We ran HSE06 on N1 S3 Sc3 [Pnma] and found that its theoretical minimum direct band gap is 2.13 eV, its calculated density is 3.29 g/cc and its E_compound − E_competing phases is 85 meV atom⁻¹. We ran r²SCAN on Y2Au3Ga2 [C2/m] and found that its C11 is 120 GPa, its C12 is 93.7 GPa, its C13 is 60.6 GPa, its C22 is 143 GPa, its C23 is 90.7 GPa and its C33 is 195 GPa. When 6H-Ba3SmIr2O9 is calculated with r²SCAN, the average Ba Bader charge is 1.61 e, the average Sm Bader charge is 2.13 e, the average Ir Bader charge is 1.82 e and the average O Bader charge is -1.18 e. We ran r²SCAN on In4Co4BiSb3 [P-43m] (-1% uniaxial strain along [110]) and found that its lowest Γ-point phonon frequency excluding acoustic modes (imaginary reported as negative) is 60.81 1/cm. When Pd1 Rh1 Sr2 Zn1 [Imm2] is calculated with r²SCAN, the CIE L* is 73, the CIELAB a* is 4, the b* is 2 and the C* is 4. When Sc1 Se3 [Cmcm] is calculated with r²SCAN+rVV10, the C44 is 15.0 GPa, the C55 is 70.8 GPa and the C66 is 15.0 GPa. We ran HSE06 on a disordered solid solution of ZnSn0.25Si0.75As2 [I-42d] and found that its theoretical E_gap with SO coupling is 1.65 eV. We ran r²SCAN on Ba1 O8 Ti1 V2 [P-3m1] and found that its first-neighbor distance r(V–O) is 1.65 angstrom, its first-neighbor distance r(Ti–O) is 1.94 angstrom and its first-neighbor distance r(Ba–O) is 2.82 angstrom. When a C_i center in O0.6364Zr0.1818Al0.1818 glass is calculated with HSE06 (remark: this method missed its lab check; a learned potential made the glass; only 3 of 6 sites gave a value), the site-to-site standard deviation of the vertical transition level (+3 → +2) relative to the valence band maximum is 0.60 eV and the site-to-site standard deviation of the vertical transition level (0 → -1) relative to the valence band maximum is 0.12 eV. We ran r²SCAN on Ga2 La1 Pd4 Y1 [Pmc21] and found that its 4d-projected electron count per Pd site in the occupied bands is 9.3, its mean energy of the filled palladium 4d states measured from the Fermi level is -3.27 eV, its 4s-projected electron count per Ga site in the occupied bands is 1.2, its mean energy of the filled gallium 4s states measured from the Fermi level is -6.83 eV, its 4p-projected electron count per Ga site in the occupied bands is 2.2 and its mean energy of the filled gallium 4p states measured from the Fermi level is -2.79 eV. When the 193Ir Mössbauer spectrum of Sc4Co2NiIr [R-3m] is calculated with r²SCAN, the Ir isomer shift δ (vs. Ir metal) is 2.10 mm/s. When Bi1 Pd1 Sr1 [P-6m2] is calculated with r²SCAN+rVV10, the CIE L* is 69, the CIELAB a* is -8, the b* is -15 and the C* is 18. When Ca2 O6 Sc1 W1 [P21/c] is calculated with r²SCAN+U, the ratio of bulk modulus to shear modulus is 1.98, the longitudinal elastic wave velocity (vl) is 7.02 km s⁻¹, the transverse wave speed cT is 3.86 km s⁻¹, the average speed of sound is 4.30 km s⁻¹, the Debye temperature (ΘD) is 558 K and the κ_min is 1.6 W/(m K). When Au4 Ca3 Mg1 [P4/mmm] is calculated with r²SCAN, the Bader volume averaged over Ca sites is 13.5 Å^3, the Bader volume averaged over Mg sites is 6.4 Å^3 and the Bader volume averaged over Au sites is 32.2 Å^3. When Ni1 O10 Te2 V2 [P-1] (T/K = 600) is calculated with r²SCAN+U, the phonon thermal conductivity along the a axis is 2.2 W/(m K), the lattice contribution to the b-axis thermal conductivity is 3.0 W/(m K) and the c-axis lattice thermal conductivity is 2.3 W/(m K). We ran r²SCAN on Ca1 Cu10 Mg1 [Pmmm] and found that its ρλ along the worst axis is 14.3 ×10⁻¹⁶ Ω m². When the F_i–F_i pair in 4H-SiC is calculated with r²SCAN (remark: the host may rearrange around F_i–F_i(+2)), the metastable (2+/+) charge transition level above the VBM is 0.99 eV. We ran r²SCAN on Mg3ZnGa3Ge2 [P-62m] and found that its PDOS(EF) of zinc 3d orbitals per eV per atom of Zn is 0.017, its PDOS(EF) of gallium 4s orbitals per eV per atom of Ga is 0.14, its PDOS(EF) of gallium 4p orbitals per eV per atom of Ga is 0.26, its PDOS(EF) of germanium 4s orbitals per eV per atom of Ge is 0.069 and its PDOS(EF) of germanium 4p orbitals per eV per atom of Ge is 0.34. When ordered Ca3Mg1.5Zn0.5 [P21/m] is calculated with r²SCAN, the ρλ along the worst axis is 27.3 ×10⁻¹⁶ Ω m². We ran PBEsol+DMFT on Fe2Rh5Pt [I4/mmm] (+3% biaxial strain in the (001) plane, other dimensions held) and found that its largest long-lived d-shell local moment in the paramagnetic state is 2.813 Bohr magnetons and its max. instantaneous d moment is 3.001 Bohr magnetons. We ran r²SCAN with HSE06 band edges on a H_i center in Co3 O6 Y1 [C2/m] and found that its (+/0) charge transition level above the VBM is 2.48 eV and its (+/0) charge transition level below the CBM is 1.69 eV. We ran r²SCAN on YAB (YAl3(BO3)4) [R32] and found that its avg. on-site spring constant k of Y is 212 N/m, its avg. on-site spring constant k of Al is 319 N/m, its avg. on-site spring constant k of B is 644 N/m and its avg. on-site spring constant k of O is 380 N/m. We ran r²SCAN on Al3 Ru1 Sc3 Si2 [P-62m] and found that its Drude plasma frequency is 2.17 eV, its rms electron group velocity at EF is 3.72 ×10⁵ m/s, its bulk resistivity × electron mean free path is 39.3 ×10⁻¹⁶ Ω m², its minimum plasma energy ħω_p is 1.93 eV, its ωp,max is 2.59 eV and its best-axis ρλ is 27.7 ×10⁻¹⁶ Ω m². As measured, La1 Mn1 O4 Sr1 (alloy, I4/mmm) has an ordered moment of 3.3 μB (for Mn, powder neutron diffraction). We ran HSE06 on La1 Mn1 O4 Sr1 [Cmcm] and found that its max abs(m) in Mn atomic spheres is 3.29 Bohr magnetons. When Pd1 Te2 Zr6 [P-62m] is calculated with r²SCAN, the Drude plasma frequency is 2.81 eV, the rms electron group velocity at EF is 3.64 ×10⁵ m/s, the bulk resistivity × electron mean free path is 24.3 ×10⁻¹⁶ Ω m², the minimum plasma energy ħω_p is 1.24 eV, the ωp,max is 4.54 eV and the best-axis ρλ is 9.46 ×10⁻¹⁶ Ω m². When Ag1 Te3 [I4/mmm] is calculated with r²SCAN+rVV10, the unscreened Drude plasma frequency ħω_p is 6.44 eV, the minimum unscreened plasma energy over polarizations is 3.62 eV, the plasmonic quality factor −ε1/ε2 at 633 nm is 0.42, the solar absorptance αs (opaque) is 22 %, the light transmittance τv of a 10 nm layer is 17 % and the average interband contribution to Im(ε) in the 800–2500 nm range is 26. We ran r²SCAN on koutekite (Cu5As2) and found that its CIE L* is 76, its CIELAB a* is -3, its b* is -6 and its C* is 7. When Zr2Pt2AlBi [I-42d] (at 300 K) is calculated with r²SCAN, the single-grain lattice thermal conductivity κl (a axis, 100 nm grain) is 4.7 W/(m K), the κL along b in a single 100 nm grain is 4.7 W/(m K) and the lattice contribution to the thermal conductivity along c within one grain of size 100 nm is 4.0 W/(m K). When Cl9 Cu1 Mn2 Rb3 [C2/m] is calculated with r²SCAN+U, the 3p-projected electron count per Cl site in the occupied bands is 5.7 and the VBM-referenced center of mass of the occupied Cl 3p partial DOS is -2.23 eV. We ran r²SCAN on La2ScZrAs4 [P2/m] and found that its imaginary part of the interband dielectric function at 0.5 eV is 2.2, its imaginary part of the interband dielectric function at 0.75 eV is 0.96, its imaginary part of the interband dielectric function at 1 eV is 2.0, its imaginary part of the interband dielectric function at 1.25 eV is 6.6, its imaginary part of the interband dielectric function at 1.5 eV is 6.9 and its imaginary part of the interband dielectric function at 2 eV is 12. We ran r²SCAN+rVV10 on As1 Hg1 P1 [C2221] (temperature: 300) and found that its highest principal lattice thermal conductivity (LTC) at 300 K from an r2SCAN phonon BTE calculation is 1.49 W/(m K), its average lattice thermal conductivity κL at 300 K without isotope scattering (Boltzmann transport equation, r2SCAN) is 1.32 W/(m K), its τ_4ph⁻¹/τ_tot⁻¹ for heat-carrying modes (r2SCAN-BTE, T = 300 K) is 19.4 %, its phonon mean-free-path at a normalised accumulated thermal conductivity of 0.5 at 300 K (Peierls–Boltzmann equation, r²SCAN) is 25.5 nm, its κ_lat along the a axis at 300 K from the phonon Boltzmann equation in r2SCAN is 1.26 W/(m K) and its component of the lattice thermal conductivity tensor along b at 300 K (DFT-r2SCAN, BTE) is 1.20 W/(m K). When Ho1 Li2 Te4 Y1 [P3m1] is calculated with r²SCAN+rVV10, the calculated density is 5.25 g/cc and the E_compound − E_competing phases is 29 meV atom⁻¹.